Task: estimate the r2SCAN shifted to the HSE06 gap result for InS₆Sc₃ (R3).
Answer: refractive index at 589 nm (E ⊥ c) 2.89 and real part of the refractive index for E ∥ c at 589 nm 2.91

Q: What does r2SCAN with HSE06 band edges give for a sulfur-on-selenium antisite (SSe) in CdCu₂S₂Se₂Si (C2) (in the growth regime where the defect forms most readily)?
A: The formation energy ΔE_f with the Fermi level at the center of the bandgap is 0.06 eV.

Task: estimate the r²SCAN result for a neutral missing phosphorus atom (VP) in trinickel phosphide (Ni₃P) (Pnma) (at the P-rich extreme).
Answer: energy of formation 3.2 eV

Q: What does HSE give for perovskite O₃PrRu (remark: 4f levels left out)?
A: The calculated energy band gap is 1.6 eV.

Task: estimate the HSE result for the (11-20) surface of CsRbHCl (R3m) (9.1 Å film).
Answer: VBM depth below vacuum 4.2 eV

Q: What does r²SCAN give for Cu₂In₅Sc₄ (P2/m)?
A: The density ρ is 6.41 g/cm3, the energy above the convex hull of competing phases is 20 meV atom⁻¹, the cohesion energy is 3.71 eV per atom and the DOS at E_F is 0.49 per eV per atom.

Task: estimate the r2SCAN+rVV10 result for C3H6Br2Cu2N6 (P21/m) (remark: elastically unstable).
Answer: density ρ 3.09 g/cm3

Task: estimate the r²SCAN result for La2GeO2S3 (Pnma).
Answer: V_zz(La) 8.99 ×10²¹ V/m², electric field gradient asymmetry η at the lanthanum nucleus 0.08, La NQCC (absolute value) 44.8 MHz, highest nuclear quadrupole resonance frequency of lanthanum 9.59 MHz, V_zz(Ge) -9.09 ×10²¹ V/m² and electric field gradient asymmetry η at the germanium nucleus 0.08

Task: estimate the r2SCAN and HSE06 result for Sc2CrTeO8 (Cmmm).
Answer: static dielectric constant 22

Q: What does r2SCAN+U give for F₄FeMn (P2₁/c)?
A: The B_0 is 100 GPa.

Q: What does r²SCAN give for terbium titanate (Tb₂Ti₂O₇) (Fd3̄m)?
A: The rigidity modulus is 112 GPa, the modulus of elasticity in tension is 284 GPa, the Poisson's ratio is 0.27, the density ρ is 6.74 g/cm3, the bulk modulus B is 207 GPa and the universal anisotropy index A^U is 0.01.
In experiments on it, the density is 6700 kg/m³, or 6.7 g/cm³ and the bulk modulus is 206.3 GPa (single crystal, 300 K, resonant ultrasound spectroscopy).

Q: What does r²SCAN give for the Cu₂Ge₂Pr(112) surface (I4/mmm)?
A: The γ_surf is 1.3 J/m².

Q: What does HSE give for HfO₆Tc₂ (C2/m)?
A: The calculated energy band gap is 2.7 eV.

Q: What does r²SCAN give for AgCu₄Zr (F4̄3m) (remark: metallic, and in good metals electrons carry most of the heat)?
A: The electronic contribution to the thermal conductivity at 300 K (Wiedemann–Franz law) is 24 W/m·K, the ratio of bulk to shear moduli (K/G) is 2.19, the speed of longitudinal sound waves is 5.20 km s⁻¹, the transverse sound velocity is 2.77 km s⁻¹, the mean acoustic wave velocity is 3.09 km s⁻¹, the θ_D is 383 K and the theoretical minimum κ_L is 1.0 W/m·K.

Task: estimate the r2SCAN with HSE06 band edges result for erbium replacing mercury (ErHg) in ordered Hg₀.₅Zn₀.₅S (P4̄m2) (in the growth regime where the defect forms most readily).
Answer: defect formation energy ΔH_D,q (q = +1, E_F = E_V) -0.04 eV and defect formation energy ΔH_D,q (q = 0, E_F = E_V) 1.49 eV

Q: What does a hybrid's calculation of manganese's light (HSE06 ΔSCF on r2SCAN+U's structure, scaled to measurement) give for orthorhombic ZnGeN2 (Pna21)?
A: The E_em(Mn²⁺) is 2.09 eV.